Calculations on NaGe3P3 [Pmc21] with revPBE+D3 yield a volume of 21.1 Å³ per atom. As measured, NaGe3P3 (Pmc21) has a volume of 22.51 Å³/atom (93 K, diffraction).
With DFT (r2SCAN), we obtain for Ti<sub>5</sub>NbMn<sub>4</sub> [P4/mmm] a volume dependence of the magnetic moment, ∂ln m/∂ln V of 5.26 and a bulk modulus of 109 GPa.
Calculations on Sr<sub>3</sub>ZnGe<sub>2</sub>O<sub>8</sub> [P-3m1] with DFT (r2SCAN) yield an in-plane electron effective mass m*<sub>ab</sub> of 0.36 m₀ and a m<sub>e</sub>* along c of 0.39 m₀.
With DFT (r2SCAN), we obtain for Y4ZnBi [F-43m] an yttrium 4d density of states at the Fermi energy per eV per yttrium atom of 0.60, a zinc 3d density of states at the Fermi energy per eV per zinc atom of 0.013, a bismuth 6s density of states at the Fermi energy per eV per bismuth atom of 0.004 and a bismuth 6p density of states at the Fermi energy per eV per bismuth atom of 0.047.